DFT results

According to r2SCAN and r2SCAN+rVV10, triclinic C4H10CaN2O5 (space group P-1) has a highest polar longitudinal frequency of 3559 cm-1.
According to r2SCAN+rVV10, tetragonal Hg3BeTe4 (space group I-42m) has an energy of formation of -0.22 eV per atom.
According to r2SCAN+rVV10 with HSE06 band edges, a cubic SrF2(110)/ferroelectric orthorhombic ZrO2(110) junction has a valence offset (film less substrate) of -2.83 eV and a conduction offset (film less substrate) of 0.744 eV.
According to r²SCAN, natisite-type Li2TiGeO5 has an electrons per atom (filled shells, O 2p) of 5.0 and a band centre from the valence band top (filled shells, O 2p) of -2.09 eV.
At the r2SCAN+rVV10 level, rhombohedral HgAsP (space group R3m) shows a highest phonon frequency of 427 cm-1, a mean phonon frequency of 157 cm-1, a Debye temperature of the mean phonon frequency of 302 K, a widest phonon gap of 142 cm-1, a zero point energy of 29.3 meV/atom and an isochoric specific heat at 298 K of 0.226 J/(g K).
According to r2SCAN with HSE06 band edges, Ti3Mn on amorphous HfSiO4 (remark: a learned potential made the glass; doubtful) has a hole barrier of 4.869 eV.
At the HSE level, hexagonal CuRhO2 (space group P6_3/mmc) shows a theoretical least direct gap of 3.00 eV and a theoretical band gap with spin-orbit coupling of 2.23 eV. Measurements on CuRhO2 (3-layer polytype, R-3m) find a band gap of 1.9 eV (powder, absorption edge in diffuse reflectance).
At the r²SCAN level, the (310) surface of SrCu4Sn2 (space group I4/mcm) (remark: on (310), C next to Sr, H to Cu and Sr) shows a barrier to splitting gaseous CH4 in r2SCAN of 0.948 eV, a barrier to splitting adsorbed CH4 in r2SCAN of 1.19 eV and a transition-state energy for splitting CH4 in r2SCAN of 0.95 eV.
At the r2SCAN+SOC level, tetragonal YCo2GeP (space group I4mm) shows an orbital moments (spins along c, Co) of 0.025 μB.
According to r2SCAN+rVV10, triclinic C25H32N2O7 (space group P1) has a nearest neighbours (C–H) of 1.08 Å, a nearest neighbours (C–O) of 1.21 Å, a nearest neighbours (C–N) of 1.28 Å, a nearest neighbours (C–C) of 1.39 Å and a nearest neighbours (O–N) of 1.41 Å.
According to r²SCAN, monoclinic La4AuC (space group C2/c) has an energy of formation of -0.34 eV per atom.
At the r²SCAN level, tetragonal Ba4Sn3O10 (space group I4/mmm) shows a mean electron mass of 0.33 electron masses.
According to r²SCAN, monoclinic BiO2 (space group C2/c) (for T = 600 K) has a lattice thermal conductivity (a) of 2.6 W/(m K), a lattice thermal conductivity (b) of 2.1 W/(m K) and a lattice thermal conductivity (c) of 2.8 W/(m K).
At the r²SCAN level, SrCaAgSn (space group F-43m) shows a reflectance (450 nm) of 55 %, a reflectance (550 nm) of 44 %, a reflectance (633 nm) of 54 % and a reflectance (650 nm) of 54 %.
According to SevenNet-l3i5 (machine-learned potential), rhombohedral VMo6 (0001) (space group R-3m) (12.6 Å thick layer) has a surface energy of 3.41 J/m².
At the r²SCAN level, tetragonal Mg3Au2Ge (space group P4/mmm) shows a unscreened plasma energy of free electrons of 8.82 eV, a least unscreened plasma energy over polarisations of 8.24 eV, a lowest plasmon of 11.53 eV, a plasmonic quality −ε1/ε2 at 633 nm of 3.1, a sunlight absorbed by an opaque piece of 13 % and a daylight through a 10 nm film of 29 %.
At the r2SCAN and r2SCAN+rVV10 level, monoclinic BaAg2GeSe2S2 (space group C2) (remark: signs depend on the cell's orientation) shows a Pockels coefficient (r32) of 3.95 pm/V, a Pockels coefficient (r12) of -3.66 pm/V, a Pockels coefficient (r43) of 3.65 pm/V, a Pockels coefficient (r61) of -2.95 pm/V, a Pockels coefficient (r41) of -0.82 pm/V and a Pockels coefficient (r63) of 0.66 pm/V.
According to r²SCAN, SrMgIn2Al (space group I-4m2) has a wavelength (dip in reflectance) of 520 nm and a reflectance (dip in reflectance) of 57 %.
At the r2SCAN+rVV10 with HSE06 band edges level, C on Sb's site in Sr2MgBiSb (space group Cmc21) (in the growth that favours it most) shows a formation energy with Fermi level at valence band top (charge 0) of 3.20 eV and a formation energy with Fermi level at valence band top (charge -1) of 3.69 eV.
At the r²SCAN level, orthorhombic BaAu10Sn (space group Pmmm) shows a resistivity times mean free path along worst axis of 20.8 ×10⁻¹⁶ Ω m².
At the r2SCAN+rVV10 level, Cu2PuBr8 (space group C2/m) shows a mean electron mass of 7.90 electron masses.
According to r²SCAN, Hf2PbC MAX phase has a plasma energy in r2SCAN of 5.38 eV, a resistivity at 300 K of a square wire 8 nm wide in r2SCAN of 20.9 μΩ cm, a phonon-limited resistivity at 77 K by Ziman's formula in r2SCAN of 2.92 μΩ cm, a Drude lifetime of the electrons at 300 K in r2SCAN of 10.3 fs, a rise of the phonon-limited resistivity with temperature at 300 K of 0.373 % per K and a ratio of the highest to the lowest resistivity by direction in r2SCAN of 4.20.
According to r²SCAN, cubic Ce2Y2O7 (331) (space group Fd-3m) (remark: may be polar) has a surface energy of 0.57 J/m².
According to r2SCAN+rVV10 shifted to the HSE06 gap, triclinic CsUH2Br8 (space group P-1) has an onset of direct absorption at 1 per μm of 3.40 eV, a theoretical onset above band gap of 0.51 eV, an onset of direct absorption at 10 per μm of 3.54 eV, a direct absorption at 589 nm of 0.00 per μm and an efficiency of an ideal solar cell 0.5 μm thick by direct absorption of 1.6 %.